Q: What does DFT-r2SCAN give for Zr<sub>2</sub>BiP [R3m]?
A: The electrons per atom (filled shells, Zr 4d) is 3.2, the band centre from the Fermi level (filled shells, Zr 4d) is -2.67 eV, the electrons per atom (filled shells, Bi 6s) is 1.6, the band centre from the Fermi level (filled shells, Bi 6s) is -11.22 eV, the electrons per atom (filled shells, Bi 6p) is 3.6 and the band centre from the Fermi level (filled shells, Bi 6p) is -2.80 eV.

Q: What does DFT-r2SCAN give for LaPdZn<sub>2</sub>Al [Imm2]?
A: The states at the Fermi level per eV per atom of its element (La 5d) is 1.19, the states at the Fermi level per eV per atom of its element (La 4f) is 0.13, the states at the Fermi level per eV per atom of its element (Pd 4d) is 0.25, the states at the Fermi level per eV per atom of its element (Zn 3d) is 0.014 and the states at the Fermi level per eV per atom of its element (Al 3p) is 0.84.

Q: What does DFT-r2SCAN give for CaMoO<sub>4</sub> [I4<sub>1</sub>/amd] (temperature: 300 K)?
A: The lattice thermal conductivity is 2.7 W/(m K), the isotopically pure lattice thermal conductivity is 2.7 W/(m K), the lattice thermal conductivity in 100 nm grains is 2.3 W/(m K), the lattice thermal diffusivity is 1.3 mm²/s, the isochoric heat capacity is 2.12 MJ/(m³ K) and the heat capacity weighted anharmonic linewidth percent of frequency is 5.1.
When CaMoO4 (scheelite, I41/a) is measured, the thermal conductivity is 0.04 W/(cm K), or 4 W/(m K) (single crystal).

Task: estimate the DFT-r2SCAN result for BaRuGaP [P4/nmm] (remark: elastically unstable).
Answer: density 5.84 g/cm³

Task: estimate the DFT-r2SCAN result for GdY<sub>3</sub>V<sub>4</sub>O<sub>16</sub> [C222].
Answer: energy above hull 1 meV/atom, cohesive energy 6.64 eV/atom and density 4.56 g/cm³

Q: What does r²SCAN+U give for AgMn<sub>3</sub>(BO<sub>3</sub>)<sub>4</sub> [R32]?
A: The magnetisation is 0.61 T and the spin polarisation at Fermi level is 100 %.

Task: estimate the DFT-r2SCAN result for Mg<sub>3</sub>V<sub>2</sub>O<sub>8</sub> [R-3m] (temperature: 300 K).
Answer: frequency below which heat is carried (50%) 93 cm-1 and frequency below which heat is carried (90%) 271 cm-1

Task: estimate the DFT-r2SCAN result for LaCo<sub>8</sub>P<sub>5</sub> [Pmmn].
Answer: shear modulus 102 GPa, Young's modulus 258 GPa, Poisson ratio 0.27, density 7.41 g/cm³, hydrostatic bulk modulus 183 GPa and universal anisotropy index 0.09

Q: What does PBEsol, harmonic, on the crystal relaxed again in that give for normal spinel MgAl<sub>2</sub>O<sub>4</sub> (remark: without LO-TO splitting)?
A: The highest zone-center phonon frequency is 742 cm⁻¹.
When it is measured, the highest zone-centre phonon is 768 cm⁻¹ (cubic spinel, single crystal, confocal Raman).

Q: What does DFT-r2SCAN give for Na<sub>2</sub>CoSe<sub>2</sub> [Ibam]?
A: The mean spins with what they induce (Co) is 2.73 μB.

Q: What does DFT-r2SCAN give for MnCo<sub>5</sub> [P4/mmm]?
A: The permittivity at 633 nm (ε1) is -2.0 and the permittivity at 633 nm (ε2) is 18.

Task: estimate the r²SCAN+rVV10 shifted to the HSE06 gap result for UO(P2O7) [C2/m].
Answer: refractive index at long wavelengths 1.84, electronic permittivity 3.40, refractive index at 589 nm 1.91, birefringence at long wavelengths 0.118, birefringence at 589 nm 0.153 and Abbe number 15

Q: What does DFT-r2SCAN give for BaSrLaBiO<sub>6</sub> [Pc]?
A: The electron mass (along b) is 0.78 m_e, the electron mass (at 6° from a) is 1.1 m_e and the electron mass (at 6° from the normal to the ab plane) is 1.3 m_e.

Task: estimate the r²SCAN+rVV10 result for WMoTeSe<sub>3</sub> [P-6m2] (temperature: 300 K).
Answer: lattice thermal conductivity 28 W/(m K), isotopically pure lattice thermal conductivity 30 W/(m K), lattice thermal conductivity in 100 nm grains 13 W/(m K), lattice thermal diffusivity 16 mm²/s, isochoric heat capacity 1.76 MJ/(m³ K) and heat capacity weighted anharmonic linewidth percent of frequency 0.30

Task: estimate the HSE06+SOC result for hole carriers in Sr<sub>3</sub>B<sub>6</sub>O<sub>11</sub>F<sub>2</sub> [P2<sub>1</sub>] (remark: The holes are so heavy that they may hop rather than move in bands, which the calculation assumes).
Answer: Seebeck coefficient at 900 K (doping 1e+18 per cm³) 781 μV/K, Seebeck coefficient at 900 K (doping 1e+19 per cm³) 582 μV/K, Seebeck coefficient at 900 K (doping 1e+20 per cm³) 383 μV/K and Seebeck coefficient at 900 K (doping 1e+21 per cm³) 178 μV/K

Q: What does DFT-r2SCAN give for Ba<sub>2</sub>In<sub>2</sub>Sn<sub>7</sub> [C2/m]?
A: The colour CIELAB (L*) is 81, the colour CIELAB (a*) is 1, the colour CIELAB (b*) is -1 and the colour CIELAB (C*) is 1.